VPdO2 (R-3m); r²SCAN; atomic volume 11.3 Å³/atom
AgGaSe2 (silver gallium selenide) (C2); GGA-PBEsol; atomic volume 24.3 Å³/atom; vs experiment: AgGaSe2 (I-42d): volume = 24.26 Å³/atom (diffraction)